First-principles data

According to PBE+D3(BJ), a nanosheet of Hf2S3Se3Zr (Cm) (1-layer) has a cleavage energy of 0.41 J/m2.
According to DFT-PBEsol, Heusler TiPd2Al (Fm-3m) has a density of states within about 0.2 eV of the Fermi level of 0.852 states/eV per atom and a mean Fermi velocity of 2.978 10⁵ m/s.
According to DFT-r2SCAN, Cl2O3Sb2Zn (Pnma) has an electronic permittivity of 3.95.
In experiments on Cu2KSe2 (Fmmm), the volume is 21.91 Å³/atom (diffraction). At the rev-vdW-DF2 level, Cu2KSe2 (I4/mmm) shows a volume of 21.2 Å³/atom.
At the optB88-vdW level, C2GeMo (R3m) (remark: doubtful: it includes the strain energy of another functional's geometry) shows a formation energy of 0.54 eV/atom.
According to DFT-PBEsol, Na5Mg (P-62m) has a density of 1.189 g/cm³, a mean distance to the nearest neighbour of 3.502 Å, a lattice constant a of 6.191 Å, a lattice constant c of 5.860 Å, a mean distance from Na to its 12 nearest neighbours of 3.584 Å and a mean distance from Mg to its 12 nearest neighbours of 3.557 Å.
At the DFT-r2SCAN level, Ir2RhSn3Y3 (P-62m) (non-spin-polarized) shows a density of 9.77 g/cm³, a cohesive energy of 5.58 eV/atom and a states at Fermi level of 0.50 per eV per atom.
As measured, CeVO4 (I41/amd) has a density of 4730 kg/m³ (295 K). At the DFT-PBE level, wakefieldite (cerium orthovanadate) shows a density of 4.81 g/cm³, an energy above competing phases of -95 meV/atom, a cohesive energy of 6.69 eV/atom and a states at Fermi level of 0.95 per eV per atom.
At the r²SCAN+U level, V7O12 (P-1) shows a density of 4.75 g/cm³ and an energy above competing phases of 26 meV/atom.
At the r²SCAN+rVV10 level, AgCl5Ga (C2/m) shows a density of 3.18 g/cm³, an energy above competing phases of 27 meV/atom and a cohesive energy of 2.83 eV/atom.
At the DFT-PBEsol level, WC-type NbN (P-6m2) (-1% biaxial strain in the (11-20) plane) shows a lowest optical phonon at the zone centre (negative if imaginary) of 536.1 cm⁻¹.
At the DFT-PBEsol level, NbRu3Ti2 (P4/mmm) shows a resistivity times mean free path, ρλ (in the basal plane) of 11.26 10⁻¹⁶ Ω m², a resistivity times mean free path, ρλ (along c) of 25.04 10⁻¹⁶ Ω m², a Poisson's ratio (Hill average) of 0.317, a longitudinal speed of sound in a polycrystal of 6.347 km/s, a transverse speed of sound in a polycrystal of 3.286 km/s and an elastic Debye temperature of 448.6 K.
According to r²SCAN+U, Cs3NiO5Se (P-1) has a density of 4.17 g/cm³ and an energy above competing phases of 57 meV/atom.
According to DFT-PBEsol, BaNbO6Ta (Pmc21) has a density of 6.84 g/cm³.
At the SevenNet-0 (machine-learned potential) level, PtRuSi2Zr (I-4m2) shows a lowest optical phonon at the zone centre (negative if imaginary) of 78.47 cm⁻¹.
According to SevenNet-0 (machine-learned potential), CHfN3V3 (P4mm) has a lowest optical phonon at the zone centre (negative if imaginary) of 45.11 cm⁻¹.